r2SCAN+rVV10 gives NaCsSe (P6<sub>3</sub>/mmc) a cell volume per atom of 34.8 Å³/atom. Experimentally, NaCsSe (P4/nmm) has a volume of 33.56 Å³/atom (diffraction). r2SCAN+U gives CoSiF<sub>6</sub> (C2/m) a cell volume per atom of 11.8 Å³/atom. r²SCAN predicts that normal spinel TiMg<sub>2</sub>O<sub>4</sub> has a cell volume per atom of 10.5 Å³/atom. GGA-PBE gives CoNaRb<sub>2</sub>O<sub>4</sub> (I-42m) a cell volume per atom of 20.3 Å³/atom.